First-principles data

| Compound | Space group | Case | Method | Result | experiment |
|---|---|---|---|---|---|
| monoclinic disodium octaborate | P2_1/c | - | BEEF-vdW | ΔH_f -2.40 eV atom⁻¹ | formation enthalpy = -1413.2 kcal/mol (298 K) |
| orthorhombic Sr2BiVO6 | Cmc2_1 | - | r2SCAN | n(O 2p) per atom summed over filled states 5.0; normalized first moment of the occupied O 2p projected density of states about the VBM -2.35 eV | - |
| trigonal In5SbS9 | P31m | - | r2SCAN+D3(BJ) | ΔH_f -0.74 eV atom⁻¹ | - |
| Rb2LiRhBr6 | P-3m1 | +2% uniaxial strain along [11-20] | r2SCAN | lowest Γ-point phonon frequency excluding acoustic modes (imaginary reported as negative) 23.93 cm^-1; mean electronic dielectric constant ε_∞ 3.386; static refractive index n(0) averaged over directions 1.840 | - |
| orthorhombic YGa | Cmcm | - | vdW-DF-cx | cell parameter a 4.286 Å; cell parameter along the b axis 10.797 Å; unit cell dimension c 4.026 Å | a = 4.302, b = 10.86, c = 4.073 Å (diffraction, on the paper's own axes) |
| delafossite PdCoO2 | R-3m | +3.6% shear strain between [1-100] and [0001] | PBEsol | density of states within about 0.2 eV of the Fermi energy 0.172 states/eV per atom; Fermi-surface average of v_F 4.983 10⁵ m/s; strain energy per atom 2.500 meV atom⁻¹; shearing stress (τ) 2.187 GPa | - |
| monoclinic Sc2CuAuSn2 | Pm | - | r2SCAN | DOS at the Fermi level 0.098 per eV per atom | - |
| orthorhombic rubidium difluorophosphate | Pnma | conduction electrons | r2SCAN + spin-orbit coupling | S at carrier concentration 1e+18 cm⁻³ and T = 600 K -504 uV/K; S at carrier concentration 1e+19 cm⁻³ and T = 600 K -308 uV/K; S at carrier concentration 1e+20 cm⁻³ and T = 600 K -131 uV/K | - |